DFT results

ScBN2 in C2/m by rev-vdW-DF2 => volume 9 Å³/atom
delafossite AgLuO2 in No. 166 by DFT-HSE06 => volume 16 Å³/atom
GeK2Ni4P3 in No. 6 by r2SCAN+rVV10 => volume 19 Å³/atom
In4Sr in No. 87 by DFT-PBEsol => volume 27 Å³/atom
Pt2Si in I4/mmm by DFT-r2SCAN => volume 15 Å³/atom; vs measured: volume = 15.49 Å³/atom (diffraction)
defect chalcopyrite CdIn2Se4 by PET-OMAD-S (machine-learned potential) => volume 28 Å³/atom
TiTeO4 in C2/c by r2SCAN+D4 => volume 12 Å³/atom
AlGaP2 in No. 115, +1% biaxial strain in the (001) plane by DFT-PBEsol => volume 20 Å³/atom
cubic double perovskite NiO6Sr2W by r2SCAN+U => volume 12 Å³/atom; vs measured: NiO6Sr2W (I4/m): volume = 12.22 Å³/atom (diffraction)
Al4AsP3 in No. 215 by GFN1-xTB (tight binding) => volume 21 Å³/atom
BaSeO3 in P21/m by HSE06+D3 => volume 17 Å³/atom
I6K2Mn in No. 14 by r2SCAN+rVV10 => volume 37 Å³/atom